## lutetium scandium oxide LuSc7O4 (R3m, #160)
r2SCAN results
enthalpy of formation: -2.03 eV atom⁻¹

## Ir-Rh-Ga compound IrRh2Ga3 (P4/mmm, #123)
PBEsol results
enthalpy of formation: -0.61 eV atom⁻¹

## mercury beryllium telluride Hg3BeTe4 (I-42m, #121)
r2SCAN+rVV10 results
enthalpy of formation: -0.22 eV atom⁻¹

## CaAg7Ga5 (Imm2)
r2SCAN results
enthalpy of formation: -0.11 eV atom⁻¹

## K2Sr(SO4)2 (R-3m)
r2SCAN results
enthalpy of formation: -2.23 eV atom⁻¹

## L12 TiPd3
r2SCAN results
enthalpy of formation: -0.66 eV atom⁻¹
experiment: TiPd3 (P63/mmc): formation enthalpy -260 kJ/mol

## Co-Ni compound Co3Ni (P63/mmc, #194)
r2SCAN results
enthalpy of formation: -0.02 eV atom⁻¹

## C3 Si2 Ta1 (Imm2, #44)
BEEF-vdW results
enthalpy of formation: 0.06 eV atom⁻¹

## Cs-Cu-Ag compound Cs4Cu3Ag (Pmm2, #25)
HSE06 results
enthalpy of formation: 0.26 eV atom⁻¹

## Hg2GeS (R3m)
r2SCAN+rVV10 results
enthalpy of formation: -0.08 eV atom⁻¹

## magnesium mercury tungsten nitride MgHg2WN4 (I-42m, #121)
PBEsol results
enthalpy of formation: -0.01 eV atom⁻¹

## Ta-Ru-Pt compound TaRu2Pt (I-4m2, #119)
r2SCAN+rVV10 results
enthalpy of formation: -0.42 eV atom⁻¹

## Zr-Ti-W compound ZrTi2W (P4/mmm, #123)
r2SCAN results
enthalpy of formation: 0.08 eV atom⁻¹

## Br2 I1 Rb1 Zn1 (P21/m, #11)
r2SCAN+rVV10 results
enthalpy of formation: -1.30 eV atom⁻¹

## Sc3CuN (Cmcm)
r2SCAN results
enthalpy of formation: -0.93 eV atom⁻¹

## F1 Fe1 O1 (Pmc21, #26)
r2SCAN+U results
enthalpy of formation: -2.11 eV atom⁻¹

## NaSbO2 (C2/c)
r2SCAN results
enthalpy of formation: -1.62 eV atom⁻¹

## zinc hafnium fluoride ZnHfF6 (Fm-3m, #225)
r2SCAN results
enthalpy of formation: -3.56 eV atom⁻¹

## Y2NiSi (P21/m)
r2SCAN results
enthalpy of formation: -0.67 eV atom⁻¹

## Ga7 P4 Sb3 (R3m, #160)
r2SCAN+D3(BJ)-ATM+SOC results
remark: doubtful: it includes the strain energy of another functional's geometry
enthalpy of formation: -0.30 eV atom⁻¹

## BaAgGa6 (P4/mmm)
PET-OMat-S (machine-learned potential) results
enthalpy of formation: -0.28 eV atom⁻¹

## Ag2 Cd1 S1 Se3 Si1 (Cm, #8)
WC results
enthalpy of formation: -0.34 eV atom⁻¹

## sodium magnesium aluminum fluoride NaMg2AlF8 (Cmmm, #65)
r2SCAN results
enthalpy of formation: -3.69 eV atom⁻¹

## gallium iron nitride Ga7FeN (I4mm, #107)
SevenNet-0 (machine-learned potential) results
enthalpy of formation: 0.12 eV atom⁻¹